First-principles data

Formula & Symmetry & Case & Method & Result & observed \\
\hline
KLiO$_2$C$_2$N$_2$ & C2/m & - & DFT-r2SCAN & D$_{calc}$ 1.88 g/cm3; E$_{coh}$ per atom 5.16 eV/atom & - \\
CrCs$_2$Cl$_6$ & I4/mmm & - & DFT-r2SCAN & average volume per atom 30.2 Å³/atom & - \\
α-germanium(II) selenide & Pnma & sheet, 3 monolayers & rev-vdW-DF2 & cleavage energy 0.50 J m⁻² & - \\
1T-tantalum disulphide & - & sheet, 3 monolayers & PBE+D3(BJ) & cleavage energy 0.62 J m⁻² & - \\
Tl$_2$TeSe$_4$ & C2/m & - & G₀W₀@r²SCAN (with r²SCAN's spin-orbit coupling added) & computed min. direct gap (G0W0, incl. SOC) 1.06 eV; computed G0W0+SOC direct–fundamental gap difference 0.11 eV & - \\
LuGdGe & Pnma & - & DFT-r2SCAN & D$_{calc}$ 8.97 g/cm3; formation energy with respect to competing phases -16 meV per atom; E$_{coh}$ per atom 4.87 eV/atom; electronic density of states at the Fermi level N(E$_F$) 0.30 per eV per atom & - \\
6H-plumbous iodide & - & - & DFT-HSE06 & computed smallest valence-to-conduction band separation at the same k-point 2.94 eV & PbI2 (P-3m1): band gap 2.32 eV (298 K, direct) \\
3R β-cuprous thiocyanate & R3m & - & r²SCAN+D4 & average volume per atom 16.7 Å³/atom & CuSCN (Pbca): volume 16.53 Å³/atom (diffraction) \\
ZrNiF$_6$ & Fm$\bar{3}$m & - & DFT-PBE & D$_{calc}$ 3.33 g/cm3; formation energy with respect to competing phases -28 meV per atom; E$_{coh}$ per atom 5.22 eV/atom & - \\
GaLaBa & Pmmn & - & r²SCAN+rVV10 & highest magnetic moment on any atom 0.13 μB; μ_0M_s 0.02 T & - \\
MgZnI4 & P2/m & sheet, 2 layers & r²SCAN+D3(BJ) & cleavage energy 0.20 J m⁻² & - \\
zinc blende SiGe & F$\bar{4}$3m & P = 2 GPa & DFT-PBEsol & average volume per atom 21.0 Å³/atom & - \\
InScN$_2$ & P3m1 & - & DFT-PBEsol & C$_{33}$ 158.7 GPa; C$_{44}$ 48.71 GPa; Poisson's ratio (Voigt–Reuss–Hill average) 0.348; aggregate compressional wave velocity V$_P$ 6.187 km/s; transverse acoustic velocity v$_T$ in polycrystalline form 2.988 km/s; θ$_D$ from the mean sound velocity 407.7 K & - \\
InCa$_2$S$_2$Br$_3$ & C2/m & - & DFT-HSE06 & computed band gap 2.78 eV & - \\
strontium titanium trioxide (SrTiO$_3$) & Amm2 & under biaxial strain of +2% in the (010) plane, other dimensions fixed & HSEsol & computed E$_g$ (direct) 4.162 eV & unstrained SrTiO3 (Pm-3m): smallest direct gap 3.74 eV (photoelectrolysis quantum efficiency) \\
Rb4RaU3O12 & Amm2 & no spin & r²SCAN+rVV10 & B$_0$ 72 GPa & - \\
SrCsTeCl & P4/mmm & - & DFT-HSE06 & computed smallest valence-to-conduction band separation at the same k-point 2.73 eV & - \\
CrMn$_3$LiO$_8$ & R3m & - & r²SCAN+U & D$_{calc}$ 4.31 g/cm3; formation energy with respect to competing phases 25 meV per atom & - \\
TiHfBa$_2$O$_6$ & Fm$\bar{3}$m & - & DFT-r2SCAN & computed Kane energy at the minimum direct band gap 0.00 eV & - \\
CuPb$_4$O$_5$ & C2/m & - & DFT-r2SCAN & computed band gap 1.48 eV & - \\
Cd$_2$SeTe & R3m & - & PBE0@PBE & computed E$_g$ (direct) 1.604 eV & - \\
Ga$_8$O$_{11}$ & P2$_1$/m & - & DFT-r2SCAN & average volume per atom 10.8 Å³/atom & - \\
NbVCS & R3m & - & DFT-PBEsol & θ$_D$ from the mean sound velocity 590.4 K & - \\
1T-palladium diselenide & - & - & DFT-PBEsol & cell parameter a 3.752 Å; lattice parameter c 4.724 Å; D$_{calc}$ 7.621 g/cm3; mean nearest-neighbour distance 2.516 Å; average distance from Se to its 3 nearest neighbors 2.516 Å & PdSe2 (distorted pyrite-type orthorhombic, Pbca): density 6.77 g/cm³ \\
Ge$_2$Si & I4$_1$/amd & ε$_{biax}$ = +2% in the (001) plane & optB86b-vdW & average volume per atom 23.1 Å³/atom & - \\
antiperovskite PbCa$_3$O & Pm$\bar{3}$m & - & DFT-HSE06 & computed band gap 0.42 eV & - \\
Zn$_2$STe & R3m & ε_[0001] = -0.5%, uniaxial & DFT-PBEsol & cell parameter a 4.049 Å; lattice parameter c 19.75 Å; D$_{calc}$ 5.159 g/cm3; mean nearest-neighbour distance 2.395 Å; smallest first-neighbour distance of zinc 2.301 Å; first-shell Zn bond distance (max.) 2.619 Å & - \\
Cu2ZnSiS4 & Pmn21 & - & an optimally tuned hybrid (PBE-based, with a spin-orbit correction) & computed energy difference ΔE$_g$ between the smallest direct and fundamental band gaps using the optimally tuned (OT) hybrid 0.00 eV & - \\
PtPdSi4 & R-3m & (11-20) surface, 4.4 Å film & DFT-PBE & mean nearest-neighbour distance 2.483 Å; slab thickness between the outermost nuclei 2.155 Å; smallest interatomic separation 2.473 Å & - \\
Au$_4$ThCs & R3m & - & DFT-r2SCAN & D$_{calc}$ 10.40 g/cm3; formation energy with respect to competing phases 55 meV per atom; E$_{coh}$ per atom 3.92 eV/atom; electronic density of states at the Fermi level N(E$_F$) 0.56 per eV per atom & - \\
lead(II) metasilicate (PbSiO$_3$) & Pcca & - & DFT-r2SCAN & D$_{calc}$ 6.85 g/cm3; formation energy with respect to competing phases 78 meV per atom; E$_{coh}$ per atom 5.49 eV/atom & PbSiO3 (monoclinic, P2/c): density 6.49 g/cm³ (293 K) \\
AlAuLu & P$\bar{6}$2m & - & DFT-r2SCAN & D$_{calc}$ 11.16 g/cm3; formation energy with respect to competing phases -82 meV per atom; E$_{coh}$ per atom 4.63 eV/atom; electronic density of states at the Fermi level N(E$_F$) 0.48 per eV per atom & - \\